Simulation summary

- Ru$_4$Cu$_2$NiAl$_7$ in C2/m, monoclinic: HISS computed energy gap 0.00 eV
- K$_4$BeP$_2$(11$\bar{2}$0) surface in R$\bar{3}$m, rhombohedral, 5.5 Å thick film: PBEsol computed energy gap 0.62 eV
- NaLa2CsTe4 in P2/m, on the lattice of NaLa2TlTe4: B3LYP computed energy gap 2.67 eV
- Y$_2$NiAl$_4$Ge$_2$ in I4/mmm, tetragonal, under biaxial strain of -1.2% in the (110) plane: MS-B86bl computed energy gap 0.00 eV
- NaSrInAs$_2$ in C2/m, monoclinic: r2SCAN+rVV10 computed energy gap 0.55 eV
- alpha-Ga2O3 in R-3c, +3% biaxial strain in the (10-10) plane, other dimensions held: r²SCAN computed energy gap 2.78 eV [experimental value: unstrained Ga2O3 (α, corundum, R-3c): band gap = 5.1 eV]
- Hg$_2$SnGeP$_4$ in I$\bar{4}$, tetragonal, lattice fixed to that of Hg$_2$SnSiP$_4$: N12 computed energy gap 0.34 eV
- IrNi$_3$CuAl$_5$(110) surface in P4mm, tetragonal, 8.2 Å thick film: HSE06 computed energy gap 0.00 eV
- AlN in F-43m: TASK computed energy gap 4.67 eV [experimental value: band gap = 5.4 eV (zincblende, indirect)]
- Bi$_2$Nb$_3$Se$_6$ in P6$_3$/mcm, hexagonal: HSE06 computed energy gap 0.00 eV
- PbCmV$_2$O$_8$ in I$\bar{4}$m2, tetragonal: HSE06 computed energy gap 0.15 eV
- orthorhombic cesium lead tribromide: LDA (remark: it relaxed far from the starting structure) computed energy gap 1.71 eV
- TiNbP2 in R3m: HSE06 computed energy gap 0.00 eV
- tetragonal Pt$_3$Al in P4/mbm, tetragonal: r²SCAN computed energy gap 0.00 eV
- Cd$_2$HgS$_2$Te in I$\bar{4}$m2, tetragonal: LDA (remark: doubtful: the gap is so narrow that the bands may be crossed or inverted) computed energy gap 0.08 eV
- Cu$_2$Al$_6$O$_5$(BO$_3$)$_4$ in Cm, monoclinic: r2SCAN+U computed energy gap 2.51 eV
- CaCuNiGa$_2$ in I$\bar{4}$m2, tetragonal: HSE06 computed energy gap 0.00 eV
- Ag$_3$BiTe$_4$ in P$\bar{1}$, triclinic: HSE06 computed energy gap 0.23 eV
- AmGe(PO$_4$)$_2$ in C2/m, monoclinic: r²SCAN computed energy gap 0.19 eV
- sphalerite (zinc(II) sulfide): DD-RSH-CAM with spin-orbit coupling computed energy gap 4.10 eV [experimental value: band gap = 3.54 eV (β, 300 K)]
- BaRhCuSb2 in P4/nmm: HSE06 computed energy gap 0.00 eV
- C4H20B4I2N2O6 in P-1, at 3 GPa: HISS+SOC computed energy gap 4.55 eV
- Ba$_2$Ge$_4$Te$_3$Se$_7$ in Ima2, orthorhombic: G0W0 with spin-orbit coupling computed energy gap 1.86 eV
- YCuS2 in P212121: HSE06 computed energy gap 2.10 eV
- ZrGe$_{0.1}$Si$_{0.9}$O$_4$ in I4$_1$/a, tetragonal, randomly mixed alloy: HSE06 computed energy gap 5.97 eV
- Ni$_3$V$_2$O$_8$ (nickel orthovanadate) in Cmce, orthorhombic: HSE06 computed energy gap 4.04 eV [experimental value: band gap = 2.29 eV (Kagome staircase, single crystal, 300 K, optical absorption)]
- TlWSbO$_6$ in Ima2, orthorhombic: HSE06 computed energy gap 4.17 eV
- La$_4$SbP$_2$Se in P2/m, monoclinic: PBEsol computed energy gap 0.00 eV
- Be$_2$GeSiN$_4$ in I$\bar{4}$, tetragonal: r²SCAN computed energy gap 4.05 eV
- InSe (indium monoselenide) in Pnnm, orthorhombic: HSE06 computed energy gap 1.25 eV [experimental value: InSe (γ, R3m): band gap = 1.26 eV (single crystal, 300 K, direct)]
- La4IrO7 in C2/m: HSE06 computed energy gap 0.00 eV
- KHgBr in P4/nmm: r2SCAN+rVV10 computed energy gap 0.00 eV